HSE06 with spin–orbit coupling predicts that p-type transport in Bi3InTe6 [R3m, No. 160] has a Seebeck coefficient at 600 K and a carrier concentration of 1e+20 cm⁻³ of 111 uV/K.
r²SCAN with HSE06 band edges predicts that Al_Si in CaMg3SiN4 [I41/a, No. 88] (remark: further charges may be stable) has a number of singly occupied orbitals in the 0 charge state of 1 and a number of singly occupied orbitals in the -1 charge state of 0.00.
r²SCAN with spin–orbit coupling predicts that Li2SiF6 [P321] has a spin-orbit-induced spin splitting in the valence band of 0.00 meV and a spin-splitting energy ΔE (CB) of 0.00 meV.
r2SCAN gives a neutral C interstitial in TaP [I41md] (36-atom cell) a largest host-atom relaxation distance of 0.325 Å.
r2SCAN gives Sc3Pd5Ag [P63/mcm, No. 193] an average net Bader charge per Sc atom of 1.66 e, an average net Bader charge per Pd atom of -0.93 e and an average net Bader charge per Ag atom of -0.31 e.
r²SCAN+rVV10 gives 2H-molybdenum(IV) sulfide a V/N of 18.2 Å³/atom. In the lab, it shows a volume of 17.86 Å³/atom (diffraction).
PET-OMat-S (machine-learned potential) predicts that TaWV2GeSi [Pm, No. 6] has a formation energy of -0.31 eV atom⁻¹.
r2SCAN predicts that NpMoC2 [Pnma, No. 62] has a V/N of 12.8 Å³/atom.
r2SCAN gives CaAg2P4O12 [P4/nbm, No. 125] (at T = 300 K) a lattice thermal conductivity along the a axis within a single 100 nm grain of 1.5 W/m·K, a κ_L along b in a single 100 nm grain of 1.5 W/m·K and a κ_L along c in a single 100 nm grain of 1.6 W/m·K.
HSE06 with spin–orbit coupling gives electrons in Ge4TeSe3 [R3m] a Seebeck coefficient at 600 K and a carrier concentration of 1e+18 cm⁻³ of -79 uV/K, a Seebeck coefficient at 600 K and a carrier concentration of 1e+19 cm⁻³ of -228 uV/K and a Seebeck coefficient at 600 K and a carrier concentration of 1e+20 cm⁻³ of -126 uV/K.
r2SCAN predicts that chalcopyrite ZnSnP2 [I-42d] (at 600 K) has a cutoff frequency for 50% of the phonon heat transport of 52 1/cm and a cutoff frequency for 90% of the phonon heat transport of 102 1/cm.
r2SCAN predicts that the (021) surface plane of MnFeSi2 [P21, No. 4] has a surface formation energy of 1.91 J m⁻².
r²SCAN+rVV10 predicts that Cs2RbLaCl6 [C2/m, No. 12] has a V/N of 37.5 Å³/atom.
r²SCAN-L gives Ir3Au5 [P4/mmm, No. 123] a formation energy of 0.39 eV atom⁻¹.
HSE06 with spin–orbit coupling gives Si1−xGex (x = 0.90625)/gallium arsenide, pseudomorphic on GaAs(110) (remark: this method failed a lab check: barrier for electrons) a conduction band offset (GaAs relative to Si0.09375Ge0.90625) of 0.0265 eV.
r2SCAN gives Sc2Pt8Bi [P4/mmm] a mean density of states in a window of roughly ±0.4 eV centred on E_F of 0.427 states/eV per atom.